At the r2SCAN level, the (100) face of Ru4Pr3Ge13 [Pm-3n, #223] shows an E_surf of 1.13 J/m². According to r2SCAN + SOC, electron carriers in PrKTe2 [R-3m, #166] has a thermopower S with 1e+18 carriers/cm³ at 300 K of -525 μV K⁻¹, a thermopower S with 1e+19 carriers/cm³ at 300 K of -329 μV K⁻¹, a thermopower S with 1e+20 carriers/cm³ at 300 K of -149 μV K⁻¹ and a thermopower S with 1e+21 carriers/cm³ at 300 K of -43 μV K⁻¹. According to PBE0, naquite (FeSi) (P = 8 GPa) has a theoretical band-gap energy of 1.95 eV. Experimentally, FeSi (P213) at ambient pressure has a band gap of 0.06 eV (electrical transport). According to r2SCAN+U+rVV10, LiTlMn2Cl6 [C2/c] has a V_zz(Mn) of 2.37 ×10²¹ V/m², an EFG asymmetry parameter η at the Mn site of 0.64, a magnitude of the Mn quadrupole coupling constant of 18.9 MHz and a highest NQR transition frequency for Mn of 5.31 MHz.